First-principles data

At the PBEsol+DMFT level, CrMnS4 [P-6m2] (SL with (m, n) = (1, 1)) shows a γel of 16.368 mJ/(mol K²). At the r2SCAN meta-GGA level, HfPtGa6 [R-3m] shows a distance to the convex hull of 101 meV per atom, a cohesive energy of the solid of 3.98 eV per atom, a density of states at the Fermi energy of 0.28 per eV per atom, a band-structure Sommerfeld coefficient γ_band of 5.36 mJ/(mol K²), a density of 8.98 g cm⁻³ and a spin-orbit-corrected formation energy per atom of -0.340 eV per atom. According to PBEsol+DMFT, Pt2Ta5V [P-4m2] has a γel of 34.624 mJ/(mol K²). According to PBEsol+DMFT, a (100)-oriented surface of GaZn2Co2 [P4/mbm] (slab thickness = 8.8 Å) has a γel of 23.360 mJ/(mol K²). At the r2SCAN meta-GGA level, TiSrTeO6 [P312] shows a heat capacity at constant volume (50 K) of 27.9 J/(mol K), a heat capacity at constant volume (100 K) of 67.5 J/(mol K), a heat capacity at constant volume (200 K) of 128.7 J/(mol K), a heat capacity at constant volume (298 K) of 165.6 J/(mol K), a heat capacity at constant volume (600 K) of 206.1 J/(mol K) and a heat capacity at constant volume (1000 K) of 217.8 J/(mol K). According to r2SCAN meta-GGA, La4N2S3 [Pnnm] has a phonon contribution to the entropy (T = 50 K) of 27.9 J/(mol K), a phonon contribution to the entropy (T = 100 K) of 89.1 J/(mol K), a phonon contribution to the entropy (T = 200 K) of 196.2 J/(mol K), a phonon contribution to the entropy (T = 298 K) of 273.6 J/(mol K), a phonon contribution to the entropy (T = 600 K) of 421.2 J/(mol K) and a phonon contribution to the entropy (T = 1000 K) of 533.7 J/(mol K). According to r2SCAN meta-GGA, Ag3Ca [Pmmn] has a distance to the convex hull of 43 meV per atom, a cohesive energy of the solid of 2.86 eV per atom, a density of states at the Fermi energy of 0.34 per eV per atom, a band-structure Sommerfeld coefficient γ_band of 3.24 mJ/(mol K²) and a density of 7.31 g cm⁻³. At the PBEsol+DMFT level, VSn2TaTe7Se [Pm] shows a γel of 15.97 mJ/(mol K²). At the r²SCAN+rVV10, harmonic, at constant volume level, monazite-type calcium selenate (CaSeO4) [P21/c] shows a r2SCAN harmonic phonon heat capacity at 298 K of 109.8 J/(mol K). At the r2SCAN meta-GGA level, Zn4ScGd [P6/mmm] shows a distance to the convex hull of 0.0 meV per atom, a cohesive energy of the solid of 2.74 eV per atom, a density of states at the Fermi energy of 0.56 per eV per atom, a band-structure Sommerfeld coefficient γ_band of 7.86 mJ/(mol K²) and a density of 6.82 g cm⁻³. According to r²SCAN+rVV10, amorphous Si0.15Sb0.15Se0.7 (remark: a learned potential made the glass) has a S_vib(300 K) of 4.85 k_B per atom and a zero-point energy (ZPE) of 30.4 meV per atom. According to r2SCAN meta-GGA, YCrB4 [Pbam] has a distance to the convex hull of 0.0 meV per atom, a cohesive energy of the solid of 6.10 eV per atom, a density of states at the Fermi energy of 0.04 per eV per atom, a band-structure Sommerfeld coefficient γ_band of 0.54 mJ/(mol K²) and a density of 5.18 g cm⁻³. Experiment gives it a density of 5.14 g/cm³ (YCrB4 type). According to r2SCAN meta-GGA, LaY3O6 [Ia-3] has an average atomic volume at 300 K of 15.89 Å³/atom, a crystal density (300 K) of 5.24 g cm⁻³, a B_static of 143 GPa, a bulk modulus B at 0 K of 140 GPa, a bulk modulus B at 300 K of 138 GPa and a Cp(300 K) of 208 J/(mol K). According to PBEsol+DMFT, Al2CoIr [P4/mmm] has a γel of 5.460 mJ/(mol K²). At the PBEsol+DMFT level, Zn7Rh2 [P-31m] shows a γel of 18.063 mJ/(mol K²). At the PBEsol+DMFT level, NbHf2S3Te3 [P3m1] shows a γel of 15.156 mJ/(mol K²). At the r2SCAN meta-GGA level, ZrHf3N [Pm-3m] shows a distance to the convex hull of 83 meV per atom, a cohesive energy of the solid of 6.68 eV per atom, a density of states at the Fermi energy of 0.81 per eV per atom, a band-structure Sommerfeld coefficient γ_band of 9.60 mJ/(mol K²), a density of 11.61 g cm⁻³ and a spin-orbit-corrected formation energy per atom of -0.765 eV per atom. At the PBEsol+DMFT level, WMoGeSi3 [Amm2] shows a γel of 1.152 mJ/(mol K²). According to r2SCAN meta-GGA, AlAuNiTi [F-43m] has a distance to the convex hull of 105 meV per atom, a cohesive energy of the solid of 4.57 eV per atom, a density of states at the Fermi energy of 0.60 per eV per atom, a band-structure Sommerfeld coefficient γ_band of 5.64 mJ/(mol K²), a density of 9.42 g cm⁻³ and a spin-orbit-corrected formation energy per atom of -0.505 eV per atom. At the r²SCAN+rVV10 level, HgAsP [C2] shows a distance to the convex hull of 101 meV per atom, a cohesive energy of the solid of 2.35 eV per atom, a density of states at the Fermi energy of 0.21 per eV per atom, a band-structure Sommerfeld coefficient γ_band of 1.53 mJ/(mol K²), a density of 7.53 g cm⁻³ and a spin-orbit-corrected formation energy per atom of 0.102 eV per atom. At the PBEsol+DMFT level, a (100)-oriented surface of IrFe3 [Pmmn] (slab thickness = 8.0 Å) shows a γel of 50.28 mJ/(mol K²). According to PBEsol, harmonic, at constant volume, MgBaTe2 [Pnma] (element: Te) has a harmonic lattice specific heat at 298 K computed with the PBEsol functional of 96.8 J/(mol K). At the r2SCAN meta-GGA level, hexagonal close-packed iridium (Ir) shows a lowest optical phonon frequency at Γ (imaginary shown as negative) of 123.7 cm⁻¹, an orientation-averaged linear thermal expansion coefficient αL(300 K) of 6.952 ppm/°C, a CTE perpendicular to c at 300 K of 6.899 ppm/°C, a CTE ∥ c at 300 K of 7.060 ppm/°C, an overall Grueneisen parameter (T = 300 K) of 2.725 and a Cp (300 K) of 25.27 J/(mol K). Experiment gives Ir (Fm-3m) a linear thermal expansion coefficient of 6.41 10⁻⁶/K (293 K), a linear thermal expansion coefficient of 6.4 10⁻⁶/K (298 K, CRC Handbook value) and a Grüneisen parameter of 1.97. Experiment gives Ir (fcc, Fm-3m) a linear thermal expansion coefficient of 6.63 10⁻⁶/K (293 to 373 K) and a heat capacity of 25 J/(mol K). According to r²SCAN+U, PtCuO2 [Pmmm] has a distance to the convex hull of 75 meV per atom, a density of states at the Fermi energy of 0.33 per eV per atom, a band-structure Sommerfeld coefficient γ_band of 3.16 mJ/(mol K²), a density of 10.1 g cm⁻³ and a spin-orbit-corrected formation energy per atom of -0.665 eV per atom.